Simulation summary

1. TiVGa in P4/nmm: r2SCAN meta-GGA enthalpy of formation -0.32 eV/atom
2. Nb2P in Pnma: r2SCAN meta-GGA enthalpy of formation -0.87 eV/atom
3. dizinc titanate in Imma: r2SCANh enthalpy of formation -2.38 eV/atom; vs experimental value: Zn2TiO4 (Fd-3m): formation enthalpy = -1650 kJ/mol (298 K, experimental value quoted from Kubaschewski's tables)
4. PSeSiTeY4 in P2/m: r2SCAN meta-GGA enthalpy of formation -1.69 eV/atom
5. Ba2Bi5Ga in I4mm: r2SCAN+rVV10 enthalpy of formation -0.52 eV/atom
6. AuCu2In4 in R-3m: r2SCAN meta-GGA enthalpy of formation -0.12 eV/atom
7. CoHgO8Pu2 in Cmmm: r2SCAN+U enthalpy of formation -1.98 eV/atom
8. CoScSi2 in Immm: r2SCAN meta-GGA enthalpy of formation -0.68 eV/atom